cristobalite-like germanium diselenide (space group I-42d, no. 122) by DFT-HSE06 -> theoretical direct gap E_g,dir 2.644 eV [experiment: GeSe2 (P21/c): band gap 2.5 eV (crystalline)]
tetragonal Mn4Ta3Hf (space group P4/mmm, no. 123) by DFT-r2SCAN -> small-sphere absorption in water over the 400–700 nm range 7.0 μm²/μm³, small-sphere absorption in water over the 700–1350 nm range 3.4 μm²/μm³
AgAu2TeSe3I (space group Cm) by rev-vdW-DF2 (remark: doubtful: it relaxed to a cell whose proportions differ from the given one's by over 8%) -> cell volume per atom 27.6 Å³ per atom
gamma-iron orthosilicate by HSE06, on the structure from r²SCAN+U, of the electrons alone, at long wavelengths -> birefringence Δn 0.024, optical index n 1.965 [experiment: Fe2SiO4 (fayalite, Pnma): size of the birefringence 0.052, refractive index 1.86 (at 589 nm, single listed value)]
Cs2ZnGe3S8 (space group P21/c) by MS2 (remark: it relaxed far from the starting structure) -> a 7.307 Å, lattice parameter b 16.980 Å, cell parameter along the c axis 15.668 Å, crystallographic angle β 122.59 degrees
triclinic AgTeS (space group P1, no. 1) by r²SCAN+rVV10 and r²SCAN -> effective LO phonon energy ħω_LO 18 meV
monoclinic thallium zinc phosphate (space group P21, no. 4) by a hybrid's calculation of manganese's light (HSE06 ΔSCF on r²SCAN+U's structure, scaled to measurement) -> Mn²⁺ photoluminescence (PL) energy 1.813 eV
cubic NbFePbSrO6 (space group F-43m, no. 216) by DFT-PBEsol (remark: not the ground state) -> net magnetization 0.47 μB per atom
hexagonal BiCuEu (space group P63/mmc, no. 194) by DFT-r2SCAN -> highest spin moment of any atom 6.552 μ_B
ML α-In2Se3 (tetrahedral In down)/VTe2 interface by r²SCAN+rVV10 -> work per unit area to rigidly separate the interface 0.239 J m-2, interfacial spacing 3.63 Å, contact work function 4.83 eV, sheet-induced vacuum level shift 1.37 eV
CdUO4 (space group Cmmm), at 600 K by DFT-r2SCAN -> median mean free path of heat carriers 11 nm, median group velocity v_g of the heat carriers 2.8 km s⁻¹, τ_median of heat-conducting phonons 4.6 ps
GeTeSe glass (atomic ratio Ge:Te:Se = 20:58:22) by r²SCAN+rVV10 (remark: a learned potential made the glass) -> constant-volume specific heat (harmonic approximation, 100 K) 0.182 kJ/(kg K), constant-volume specific heat (harmonic approximation, 150 K) 0.207 kJ/(kg K), constant-volume specific heat (harmonic approximation, 200 K) 0.218 kJ/(kg K), constant-volume specific heat (harmonic approximation, 250 K) 0.224 kJ/(kg K), constant-volume specific heat (harmonic approximation, 300 K) 0.227 kJ/(kg K), constant-volume specific heat (harmonic approximation, 400 K) 0.231 kJ/(kg K)
rhombohedral Sc3Ag2AsTe4 (space group R-3m, no. 166) by DFT-r2SCAN -> density ρ 6.19 g/cm3, E_compound − E_competing phases 28 meV per atom, E_coh 4.02 eV per atom, electronic density of states at the Fermi level N(E_F) 0.04 per eV per atom
orthorhombic Pt3RhCo2 (space group Cmmm, no. 65) by DFT-r2SCAN -> μ_0M 0.90 T, spin polarisation at the Fermi level -45 %
monoclinic ZnAsS3 (space group C2/m, no. 12), +1% biaxial strain in the (001) plane by HSE06+D3 (remark: without LO-TO splitting) -> highest optical phonon frequency at Γ 438 cm⁻¹
monoclinic ordered Cd0.25Zn0.75Se0.5Te0.5 (space group Cm, no. 8), +3.6% biaxial strain in the (001) plane, other dimensions held by PET-MAD-S 1.6+D3(BJ) (machine-learned potential) -> min. optical phonon freq. at Γ (imag. as negative) 43.89 cm⁻¹
rhombohedral MgB2GeO6 (space group R-3, no. 148) by HLE16 -> mean high-frequency relative permittivity 2.934, directionally averaged long-wavelength refractive index 1.713, refractive index difference n_e − n_o -0.148
triclinic ordered Pd8Sb0.5P2.5 (space group P-1, no. 2) by DFT-r2SCAN -> zz component of the Sb electric-field-gradient tensor in its principal axis system 13.9 ×10²¹ V/m², η_Q(Sb) 0.66, Sb quadrupolar coupling magnitude 182 MHz, maximum antimony nuclear quadrupole resonance (NQR) frequency 51.0 MHz
tetragonal TlCaH (space group P4/nmm, no. 129) by DFT-r2SCAN -> small-sphere absorption in water over the 400–700 nm range 13 μm²/μm³, small-sphere absorption in water over the 700–1350 nm range 7.7 μm²/μm³
K3(CO3)F (space group R-3c), electrons by r²SCAN+SOC -> absolute Seebeck coefficient S(T = 600 K) at doping level N = 1e+18 cm⁻³ -514 μV K⁻¹, absolute Seebeck coefficient S(T = 600 K) at doping level N = 1e+19 cm⁻³ -318 μV K⁻¹, absolute Seebeck coefficient S(T = 600 K) at doping level N = 1e+20 cm⁻³ -139 μV K⁻¹
rhombohedral CoAgS2 (space group R-3m, no. 166), p-type transport by HSE06+SOC -> absolute Seebeck coefficient S(T = 300 K) at doping level N = 1e+18 cm⁻³ 476 μV K⁻¹, absolute Seebeck coefficient S(T = 300 K) at doping level N = 1e+19 cm⁻³ 285 μV K⁻¹, absolute Seebeck coefficient S(T = 300 K) at doping level N = 1e+20 cm⁻³ 138 μV K⁻¹, absolute Seebeck coefficient S(T = 300 K) at doping level N = 1e+21 cm⁻³ 46 μV K⁻¹
rhombohedral Mn15NiO32 (space group R-3m, no. 166) by r²SCAN+U -> net magnetization 0.94 μB per atom
orthorhombic CuBSe2 (space group Pna21, no. 33), Cu self-interstitial (Cu(i)) by r²SCAN with HSE06 band edges (remark: further charges may be stable) -> unpaired electron number in the q = +1 state 0.00, unpaired electron number in the q = 0 state 1, unpaired electron number in the q = -2 state 1
rhombohedral Ca3In2Se6O18 (space group R-3c, no. 167) by r²SCAN shifted to the HSE06 gap -> optical absorption edge at 1 μm⁻¹ (direct transitions only) 5.34 eV, theoretical onset energy in excess of the band gap E_g 0.07 eV, optical absorption edge at 10 μm⁻¹ (direct transitions only) 6.16 eV, α_direct at λ = 589 nm 0.00 per μm, η_max of an ideal 0.5 μm thick solar cell (direct transitions only) 0.0 %